DFT results

Pd3Cu3In2 (Pmmm, no. 47) by r²SCAN → worst-axis ρ_0λ 16.5 ×10⁻¹⁶ Ω m²
RbTbZnTe3 (Cmcm, no. 63) by r2SCAN+rVV10 → atomic volume 34 Å^3/atom
Au8In (I4/mmm) by r²SCAN → CIE 1976 lightness 84, CIELAB a* 11, b* value 16, CIELAB chroma C* 20
Y2Zn3 (Immm) by r²SCAN → interband ε_2 at 3 eV 5.9, interband ε_2 at 5 eV 7.6
Pu3Ir4P4 (Immm, no. 71) by r²SCAN → density of states at the Fermi energy including spin-orbit interaction 0.82 per eV per atom
rocksalt indium nitride (Fm-3m, no. 225) by GFN1-xTB (tight binding) (remark: without LO-TO splitting) → highest optical phonon frequency at Γ 256 cm⁻¹ [lab value: InN (F-43m): highest zone-centre phonon = 457 cm⁻¹ (film, Raman scattering)]
hafnium tetraiodide (HfI4) (C2/c, no. 15), selenium incorporated on the iodine sublattice, site 8f at 0.06 0.12 0.62, in the growth that favours it most by r2SCAN+rVV10 with HSE06 band edges → ΔH_f (E_F = E_VBM + E_g/2) 1.23 eV
CaPtGa(11-20) (P-6m2, no. 187), 6.4 Å film by GGA-PBEsol → density of states within about 0.2 eV of the Fermi energy 0.744 states/eV per atom
MgGaF5 (C222_1, no. 20) by r²SCAN → electron effective mass along [001] 0.56 m₀, electron effective mass along b 0.56 m₀, electron effective mass along the a axis 0.60 m₀
MoZn2 (Fd-3m, no. 227) by r²SCAN → N_4d(E_F) of Mo in states/(eV·Mo atom) 0.73, N_3d(E_F) of Zn in states/(eV·Zn atom) 0.014
La2Ir2Si(11-1) (C2/c, no. 15) by r²SCAN → E_surf 1.0 J/m^2
KPuCl5 (C2/c, no. 15) by HSE → calculated E_g (direct) 2.54 eV
U2H2BrCl3 (P3m1, no. 156) by r2SCAN+rVV10 → absolute value of the spin moment μ_S at the U site (SOC included) 2.17 μB
PtCo2Cu2Al5 (C2/m, no. 12) by TM → density of states within about 0.2 eV of the Fermi energy 0.383 states/eV per atom
Cu4Au3Al4 (I4/mmm) by r²SCAN → elastic constant C11 160 GPa, elastic constant C12 148 GPa, elastic constant C13 108 GPa, elastic constant C33 275 GPa, elastic constant C44 74.9 GPa, elastic constant C66 54.5 GPa
Nb3W4Mo (I4/mmm, no. 139), I4/mmm order with 50% unlike pairs by r²SCAN → atomic volume 17 Å^3/atom